DFT results

Compound; Symmetry; Case; Method; Remark; Result; measured
monoclinic SrMgP3O2N5; P2_1/c; -; DFT (r2SCAN); -; electron effective mass m* 0.69 m_e; -
rhombohedral Mg3MoO6 (magnesium molybdenum oxide); R3; -; DFT (r2SCAN); -; "thermal-expansion term (dE_g/dT)_TE at 300 K -0.07 meV/K; ΔEg from zero-point lattice expansion -15 meV; thermal expansion contribution to the band gap renormalization at 300 K (including zero-point expansion) -28 meV"; -
monoclinic Mg(NH3)(H5BN)2; P2_1/c; -; r²SCAN + spin-orbit coupling; -; "VB spin splitting 0.00 meV; valence-band spin-splitting coefficient α 0.00 eV Å; SOC-induced conduction-band spin splitting 0.00 meV; conduction band spin splitting parameter αc 0.00 eV Å"; -
zinc-blende AlAs; -; -; r²SCAN, harmonic; -; "r2SCAN-calculated lowest optical vibrational frequency at Γ (minus sign for imaginary modes) 358 cm^-1; largest vibrational wavenumber at the Brillouin-zone centre (r2SCAN, LO shift omitted) 358 cm^-1; lowest phonon frequency at cell-doubling wave vectors from r2SCAN (negative values denote imaginary modes) 79 cm^-1; r²SCAN minimum phonon frequency (negative if imaginary, otherwise set to 0) 0 cm^-1; ω_max (r2SCAN) 399 cm^-1; average phonon frequency (r2SCAN) 240 cm^-1"; highest zone-centre phonon = 363 cm⁻¹ (zinc blende, Raman)
triclinic TiPN3; P-1; -; hybrid DFT (HSE06); -; calculated band gap 1.64 eV; -
rhombohedral intermetallic CaIn8Bi6; R-3; -; hybrid DFT (HSE06); -; calculated band gap 0.00 eV; -
monoclinic Ni2MnSe6 (nickel manganese selenide); C2/m; -; r²SCAN + spin-orbit coupling; -; "magnetic hardness parameter 1.95; theoretical maximum energy product 8 kJ/m³; net spin magnetization 0.21 T"; -
monoclinic Sn2Cd3S2Te3; C2/m; fixed Sn2Ge3S2Te3 cell; PET-MAD-S 1.6 (machine-learned potential); -; lowest optical phonon frequency at Γ (imaginary shown as negative) -53.13 cm^-1; -
triclinic Fe13Si2 (iron silicide); P-1; -; DFT (r2SCAN); -; "electronic DOS in a window of about ±0.4 eV centered on the Fermi energy 0.560 states/eV per atom; spin polarization near EF -31.45 %; largest local spin magnetic moment μ_spin 2.720 Bohr magnetons"; -
monoclinic Ta4CSe5; C2/m; -; DFT (r2SCAN); -; "R at λ = 450 nm 41 %; R at λ = 550 nm 42 %; R at λ = 633 nm 46 %; R at λ = 650 nm 46 %"; -
tetragonal Ag2BiGaS4 (silver bismuth gallium sulfide); I-4; -; DFT (r2SCAN); without LO-TO splitting; top zone-centre optical mode 330 cm^-1; -
rhombohedral ordered Cd0.5Hg0.5S; R3m; pressure: 3 GPa; HISS; without LO-TO splitting; top zone-centre optical mode 325 cm^-1; -
tetragonal ordered Hg0.5Zn0.5O; I-42d; -; DFT (r2SCAN); -; DOS(EF) (with SOC) 0.017 per eV per atom; -
orthorhombic YPtSi2 (yttrium platinum silicide); Immm; -; DFT (r2SCAN); -; calculated band gap 0.00 eV; -
hexagonal Sc4MgC2Sb; P-6m2; -; DFT (r2SCAN); -; absorptive part ε2 of the interband dielectric function averaged from 800 to 2500 nm 38; -
orthorhombic LaGaO3; Pnma; -; DFT (r2SCAN); -; static k value 27.0; static permittivity = 25 (distorted perovskite)
orthorhombic BaIrO2 (barium iridium oxide); Cmcm; (110) surface, Ba-terminated, with O beneath; DFT (r2SCAN); -; electron work function 1.96 eV; -
monoclinic intermetallic Co2PdCu2; C2/m; parallel spin configuration; AM05; -; magnetization M 0.68 μB per atom; -
tetragonal MnFe2AuN (manganese iron gold nitride); P4/mmm; -; DFT (r2SCAN); -; "perceptual lightness L* 75; a* value 0.00; b* 4; C*ab 4"; -
orthorhombic perovskite SrZrO3; Pnma; -; hybrid DFT (HSE06); -; "calculated smallest direct band-gap energy Eg,dir 5.34 eV; calculated SOC-corrected band gap 5.31 eV"; -
rhombohedral Sr3VPO8; R3m; -; r²SCAN+D3(BJ)-ATM; -; enthalpy of formation -3.17 eV/atom; -
AgCuPO4; P21/c; -; DFT (r2SCAN); -; "largest on-site spin moment (sphere-integrated) 0.69 Bohr magnetons; energy change from the most favourable altermagnetic order to the most favourable competing order -14 meV per magnetic atom"; -
orthorhombic intermetallic CaLa4Bi5; Immm; -; r²SCAN+rVV10; -; enthalpy of formation -1.19 eV/atom; -
tetragonal AgAlTe2 (silver aluminum telluride); I-42d; inner-shell 2p3/2 electrons of Al atoms; hybrid DFT (HSE06); -; BE relative to the VBM 73.43 eV; -
tetragonal DyFe2B2 (dysprosium iron boride); I4/mmm; -; DFT (r2SCAN); metallic, and in good metals electrons carry most of the heat; "B/G 1.66; longitudinal wave speed cL 5.58 km/s; shear wave velocity 3.23 km/s; average sound velocity 3.58 km/s; Debye temperature TD 469 K; κ_min 1.3 W/(m·K)"; -
trigonal ZrRuI6 (zirconium ruthenium iodide); P31m; at 300 kelvin; r²SCAN+rVV10; -; "cubic anharmonicity of the forces at classical thermal amplitudes as a percentage of the harmonic term 20; percentage of the inverse lifetime of heat-carrying phonons due to four-phonon collisions 19; 100 × κC/(κP + κC) 3"; -
RbK2BN2; I4/mmm; -; r²SCAN shifted to the HSE06 gap; -; "calculated absorption edge offset above Eg 1.03 eV; direct-transition absorption onset at α = 10 × 10⁴ cm⁻¹ 5.00 eV; direct absorption coefficient at 589 nm 0.00 per μm; η_max of an ideal 0.5 μm thick solar cell (direct transitions only) 2.1 %"; -
Mg2TeSe; Cm; interstitial H; DD-RSH-CAM; -; "trap level Et − Ev (+/-) 1.76 eV; trap depth Ec − Et (+/-) 1.99 eV"; -
rhombohedral Ba2CuAu6Si (barium copper gold silicide); R-3m; -; DFT (r2SCAN); -; "Ba 5d contribution to N(EF) in states per eV per Ba atom 0.61; Cu 3d contribution to N(EF) in states per eV per Cu atom 0.14; Au 5d contribution to N(EF) in states per eV per Au atom 0.075; Si 3p contribution to N(EF) in states per eV per Si atom 0.37"; -
monoclinic Sr2Ga2SiO7; P2_1; -; DFT (r2SCAN); signs depend on the cell's orientation; "r63 Pockels coefficient 0.49 pm/V; r52 Pockels coefficient 0.46 pm/V; r32 Pockels coefficient -0.24 pm/V; r22 Pockels coefficient -0.11 pm/V; r41 Pockels coefficient -0.10 pm/V; r61 Pockels coefficient -0.08 pm/V"; -
hexagonal intermetallic DyAgSn; P6_3mc; tin-119 Mössbauer spectra; DFT (r2SCAN); -; "δIS (Sn, rel. to CaSnO3 or SnO2) 1.69 mm/s; QS(Sn) -0.50 mm/s; Vzz(Sn) 5.98 ×10²¹ V/m²; Sn-site field-gradient asymmetry parameter 0.00"; -
At2Cl; C2; -; r²SCAN+rVV10; -; "Vzz(Cl) -18.1 ×10²¹ V/m²; Cl-site field-gradient asymmetry parameter 0.94; magnitude of e²qQ/h at the Cl site 35.8 MHz; frequency of the uppermost Cl NQR line 20.4 MHz"; -